Calculated properties

Calculations on orthorhombic TiFeCoNi (Pmm2) with GGA-PBEsol yield a crystallographic density Dx of 7.849 g cm⁻³, an average distance from each atom to its closest neighbor of 2.485 angstrom, a cell length a of 2.757 angstrom, a length of lattice vector b of 3.292 angstrom, a lattice constant c of 5.158 angstrom and an average Ti-site bond length (12 nearest neighbors) of 2.576 angstrom.
Calculations on rocksalt magnesium selenide (ε_[110] = +3%, uniaxial) with r²SCAN yield a reciprocal of the direction-averaged inverse hole effective mass of 0.392 m_e, an E_strain of 6.037 meV/atom and an axial stress under uniaxial loading (tensile positive) of 3.162 GPa.
With r2SCAN+U, we obtain for MgFeMo2O8 (P2) a decomposition energy (negative if stable) of 6 meV/atom.
Calculations on a nanosheet of monoclinic gallium(II) telluride (C2/m) (2L) with r2SCAN+D3(BJ) yield a cleavage energy Ecl of 0.27 J/m^2.
With HSE06, we obtain for LiZnSb (F-43m) a calculated smallest direct band-gap energy Eg,dir of 1.51 eV, a crystallographic density Dx of 5.00 g cm⁻³ and a decomposition energy (negative if stable) of -51 meV/atom. In experiments on LiZnSb (GaGeLi type, P63mc), the density is 5.222 g/cm³.
With r2SCAN+rVV10, we obtain for hexagonal CsCdSb (P6_3/mmc) a calculated smallest direct band-gap energy Eg,dir of 0.47 eV.
With r2SCAN+rVV10, we obtain for trigonal CsAu3S2 (P-3m1) a volume per atom of 27.8 Å³ per atom. In experiments on it, the volume is 28.11 Å³/atom (diffraction).
With PBE+D3(BJ), we obtain for a nanosheet of monoclinic WMoTe4 (Cm) (1L) a cleavage energy Ecl of 0.59 J/m^2.
With r²SCAN, we obtain for monoclinic KLiP2O6 (C2) a crystallographic density Dx of 2.47 g cm⁻³, a decomposition energy (negative if stable) of 34 meV/atom and an atomization energy per atom of 5.04 eV per atom.
Calculations on cubic FeRhSb (F-43m) with r²SCAN yield a crystallographic density Dx of 8.44 g cm⁻³, a decomposition energy (negative if stable) of 123 meV/atom, an atomization energy per atom of 4.45 eV per atom and a DOS at the Fermi level of 0.39 per eV per atom.
Calculations on rhombohedral Na2Nb3B10 (R-3m) with GGA-PBE yield a calculated E_gap of 0.00 eV.
Calculations on rhombohedral Cs2LiInH6 (R-3m) with r²SCAN yield a total magnetic moment per atom of 0.00 μB/atom.
Calculations on K3AgBr4 (R3m) with HSE06 yield a calculated smallest direct band-gap energy Eg,dir of 4.19 eV.
Calculations on brucite-type H2CdO2 (-1% (0001) biaxial strain) with PET-OMAD-S+D3(BJ) (machine-learned potential) yield a volume per atom of 9.3 Å³ per atom. Measurements on unstrained H2CdO2 (Cm) find a volume of 9.85 Å³/atom (diffraction).
Calculations on cubic NaLiO (F-43m) with LDA yield a volume per atom of 10.9 Å³ per atom.
With GGA-PBE, we obtain for orthorhombic WNiB (Pnma) a K0 of 314 GPa.